| crystal | symmetry | case | functional | remark | result | experiment |
|---|---|---|---|---|---|---|
| YbCl3 | P42/mnm | - | r²SCAN+rVV10 | - | theoretical smallest direct gap 0.51 eV; theoretical E_gap with SO coupling 0.47 eV | - |
| TeSe | P1 | electrons | r²SCAN+SOC | The undoped crystal's own electrons and holes change the coefficient by 10 μV/K or more up to 10¹⁸ per cm³ at 600 K and up to 10¹⁹ at 900 K, and the second set's often at heavier doping and lower temperature too. Those values hang on the gap, and on giving electrons and holes the same relaxation time. r2SCAN usually makes a gap too narrow. HSE06 gives these bands a gap of 0.86 eV | thermopower at 900 K for a doping level of 1e+19 cm⁻³ -324 uV/K; thermopower at 900 K for a doping level of 1e+20 cm⁻³ -229 uV/K; thermopower at 900 K for a doping level of 1e+21 cm⁻³ -130 uV/K | - |
| B4 zinc oxide | - | Sn substitutional on Zn adjacent to a N substitutional on O | HSE06 | - | binding energy for EF at midgap (> 0 is attractive) 1.81 eV; binding energy for EF at the CBM (> 0 is attractive) 1.72 eV; binding energy for neutral pair from neutral constituents (> 0 is attractive) 2.85 eV | - |
| orthorhombic Y2CoIrSi4 | Amm2 | - | r2SCAN | - | electronic DOS at the Fermi energy 0.41 per eV per atom | - |
| Mg2Cr3TiS8 | R-3m | - | r²SCAN and HSE06 | - | position of the strongest infrared absorption band 292 cm⁻¹; IR intensity of the most intense mode 1523 km/mol; sum of IR intensities 5487 km/mol; highest longitudinal-optic (LO) polar mode frequency 415 cm⁻¹ | - |
| monoclinic BaTm6Ge7O24 | P21/m | - | r2SCAN | - | mean atomic volume 14 Å³ per atom | volume 13.91 Å³/atom (298 K, diffraction) |
| monoclinic lanthanum vanadate (LaVO4) | P21/c | - | HSE06 | - | theoretical largest eigenvalue gap in the neighborhood of the Fermi level 5.271 eV; theoretical HOMO-LUMO gap 5.271 eV | band gap 3.5 eV (monoclinic monazite, powder) |
| CuHg2BSe4 | I-42m | - | r2SCAN | - | E_form -0.2 eV per atom | - |
| Pt (110) [Fm-3m] grown on Cu2SnS3 (010) [Cc] | - | - | r²SCAN+rVV10 | this method failed a lab check: work of separation | work of separation W_sep 2.73 J m⁻² | - |
| monoclinic Na2MnI2Cl2 | C2/m | - | HSE06 | - | theoretical smallest direct gap 4.51 eV; theoretical E_gap with SO coupling 4.36 eV | - |
| triclinic NaAgI6 | P-1 | (001) in-plane biaxial strain of +0.75% | PBEsol | - | average electron effective mass 0.80 mₑ | - |
| hexagonal silica (SiO2) | P6322 | - | DSH | - | theoretical bandgap 10.6 eV | SiO2 (amorphous): band gap 8.9 eV (approximate) |
| Cmcm TiSi2(010) on Fd-3m Ge(100) | - | - | r²SCAN+rVV10 | this method failed a lab check: work of separation | work of separation W_sep 1.98 J m⁻² | - |
| orthorhombic Na3Li3As2 | Cmce | temperature: 300 | r2SCAN | - | max. principal κL (300 K, BTE, r2SCAN) 0.87 W/mK; lattice contribution to the thermal conductivity at room temperature (directional average, single isotope per element, r2SCAN + BTE) 0.86 W/mK; r2SCAN BTE 4ph share of heat-carrying phonon scattering at room temperature 28.0 %; cutoff MFP giving half of the total lattice thermal conductivity at room temperature by the BTE with the r2SCAN meta-GGA 3.9 nm; κph,a (300 K, r2SCAN BTE) 0.84 W/mK; phonon thermal conductivity along b at room temperature from r²SCAN Boltzmann transport calculations 0.86 W/mK | - |
| monoclinic yttrium dititanate (Y2Ti2O7) | C2/m | - | r2SCAN | without LO-TO splitting | highest optical phonon frequency at Γ 851 cm⁻¹ | - |
| monoclinic lithium orthoniobate (Li3NbO4) | P2/c | O self-interstitial, in the growth regime where the defect forms most readily | r²SCAN with HSE06 band edges | - | ΔEf(q = +4) with the Fermi energy at the VBM -0.35 eV; ΔEf(q = +3) with the Fermi energy at the VBM -0.20 eV; ΔEf(q = +2) with the Fermi energy at the VBM 0.34 eV; ΔEf(q = +1) with the Fermi energy at the VBM 1.26 eV; ΔEf(q = 0) with the Fermi energy at the VBM 2.51 eV; ΔEf(q = -1) with the Fermi energy at the VBM 6.55 eV | - |
| CuZrP2 | P4/nmm | - | MS2 | - | mean atomic volume 15 Å³ per atom | - |
| cubic Si2OBr6 | Pa-3 | - | HSE06 | - | theoretical smallest direct gap 5.78 eV; calculated density 2.08 g/cm^3; ΔE vs. competing phases 19 meV per atom | - |
| trigonal CaPdAsO6 | P312 | - | r2SCAN | - | ⟨ωph⟩ 384 cm⁻¹; ΘD from the first moment of the phonon DOS 736 K; largest phonon band gap 102 cm⁻¹; zero-point vibrational energy 71.4 meV per atom; constant-volume specific heat capacity at 298 K 0.522 kJ/(kg K) | - |
| monoclinic Na2Cr(AsO4)(CO3) | P21/m | - | r²SCAN+U | - | distance to the convex hull 16 meV per atom; calculated density 3.17 g/cm^3 | - |
| tetragonal Mg14NiMnO16 | P4/mmm | - | r²SCAN+U | - | distance to the convex hull 9 meV per atom; calculated density 3.92 g/cm^3 | - |
| monoclinic ScUSe4 | P2/m | - | r²SCAN+rVV10 shifted to the HSE06 gap | - | a-axis refractive index at 589 nm 2.81; refractive index at 589 nm for light polarized along b 3.40; refractive index along the c axis at 589 nm 3.84 | - |
| CdSe | Fm-3m | - | r2SCAN | - | absorption cross section per unit volume of a small sphere in water from 400 to 700 nm 3.2 μm²/μm³; absorption cross section per unit volume of a small sphere in water from 700 to 1350 nm 0.14 μm²/μm³ | - |
| amorphous ZrO2 on InP | - | - | r²SCAN with hybrid band edges | a learned potential made the glass; this method failed its lab check | conduction band offset Ec(ZrO2) − Ec(InP) 2.071 eV; valence band offset Ev(InP) − Ev(ZrO2) 2.048 eV | - |
| trigonal Sr2CdZnO2S2 | P3m1 | at T = 300 K | r2SCAN | - | median heat-carrier MFP 24 nm; median group speed of heat-conducting phonon modes 2.2 km s⁻¹; median lifetime of the phonons responsible for heat conduction 11 ps | - |
| MgTa2O6 | Pmn21 | at 300 K | r2SCAN | - | median heat-carrier MFP 14 nm; median group speed of heat-conducting phonon modes 2.9 km s⁻¹; median lifetime of the phonons responsible for heat conduction 4.4 ps | - |
| tetragonal LaCoP | I41md | lattice fixed to that of LaRhP | HSE06 | - | softest optical mode frequency at q = 0 (negative if unstable) 96.32 cm⁻¹ | - |
| monoclinic Tm4O4(BO3)Cl | P21/c | vacant Cl site | r²SCAN with HSE06 band edges | further charges may be stable | 300 K emission peak width (FWHM) for capture of a VBM hole by the 0 charge state 0.61 eV | - |
| rhombohedral barium hexafluorotitanate (BaTiF6) | R-3m | p-type conduction | HSE06+SOC | - | thermopower at 900 K for a doping level of 1e+18 cm⁻³ 798 uV/K; thermopower at 900 K for a doping level of 1e+19 cm⁻³ 600 uV/K; thermopower at 900 K for a doping level of 1e+20 cm⁻³ 402 uV/K; thermopower at 900 K for a doping level of 1e+21 cm⁻³ 208 uV/K | - |
| rhombohedral bismuth telluride (Bi2Te3) | R3m | - | r²SCAN+rVV10 and r²SCAN | - | average LO phonon energy 15 meV | - |
| AlP (110) [F-43m] deposited on SrMg2As2 (0001) [P-3m1] | - | - | r²SCAN+rVV10 with HSE06 band edges | - | valence band offset Ev(AlP) − Ev(SrMg2As2) -0.51 eV; conduction band offset Ec(AlP) − Ec(SrMg2As2) -0.11 eV | - |
| zinc blende indium phosphide | - | - | HSE06 | - | theoretical smallest direct gap 1.36 eV | band gap 1.3 eV (300 K) |